Laboratory data

- PrInAu2 (Fm-3m, Z = 4): volume of the conventional unit cell (experimental) 351.1 Å³
- Tc2O5F4 (P21/c, 44 atoms per cell, 133 K, diffraction): volume of the conventional unit cell (experimental) 634.4 Å³
- Cs2SiF6 (K2PtCl6 type (J1_1), Fm-3m, 36 atoms per cell): volume of the conventional unit cell (experimental) 702.6 Å³
- LaN (B1, Fm-3m, 8 atoms per cell): volume of the conventional unit cell (experimental) 148 Å³
- SiC (6H, P63mc, Z = 6): volume of the conventional unit cell (experimental) 123.6 Å³
- ErSnPd2 (Fm-3m, 16 atoms per cell, diffraction): volume of the conventional unit cell (experimental) 298.7 Å³
- Rb3TaO8 (K3CrO8 type, I-42m, Z = 2): volume of the conventional unit cell (experimental) 402.2 Å³
- SmCo9Si4 (I4/mcm, Z = 4, diffraction): volume of the conventional unit cell (experimental) 697.4 Å³
- NiAl (Pm-3m, Z = 1): volume of the conventional unit cell (experimental) 23.89 Å³
- TbC6P2O11N3H10 (C2/c, 132 atoms per cell, 103 K, diffraction): volume of the conventional unit cell (experimental) 1386 Å³
- GePd2 (Fe2P type, P-62m, Z = 3): volume of the conventional unit cell (experimental) 133 Å³
- Ti3Al2NiO (Fd-3m, Z = 16, diffraction): volume of the conventional unit cell (experimental) 1474 Å³
- LiNbO3 (ferroelectric, R3c, hexagonal axes, 30 atoms per cell, single crystal, 298 K): volume of the conventional unit cell (experimental) 318.4 Å³
- Pr2O2Te (I4/mmm, Z = 2): volume of the conventional unit cell (experimental) 211.5 Å³
- Nb (bcc, Im-3m, 2 atoms per cell, 298 K): volume of the conventional unit cell (experimental) 35.96 Å³
- TiMn2O4 (H1_1 (spinel type), Fd-3m, 56 atoms per cell, diffraction): volume of the conventional unit cell (experimental) 656.2 Å³
- TbAsO4 (I41/amd, Z = 4, diffraction): volume of the conventional unit cell (experimental) 319.8 Å³
- BaTiSe3 (2H-BaNiO3 type, P63/mmc, 10 atoms per cell): volume of the conventional unit cell (experimental) 260 Å³
- Na3V(PO3)3N (cubic, P213, Z = 4, 298 K): volume of the conventional unit cell (experimental) 843.3 Å³
- CdTe (cubic, F-43m, 8 atoms per cell, 298 K): volume of the conventional unit cell (experimental) 272.9 Å³
- Ca3Mn2O7 (Ruddlesden-Popper type, I4/mmm, 24 atoms per cell): volume of the conventional unit cell (experimental) 266.2 Å³
- FeTe (NiAs type, P63/mmc, Z = 2, 298 K): volume of the conventional unit cell (experimental) 70.67 Å³
- Na3MgCl(CO3)2 (northupite, Fd-3, 208 atoms per cell): volume of the conventional unit cell (experimental) 2791 Å³
- ZrBRh3 (Pm-3m, Z = 1, polycrystal): volume of the conventional unit cell (experimental) 68.62 Å³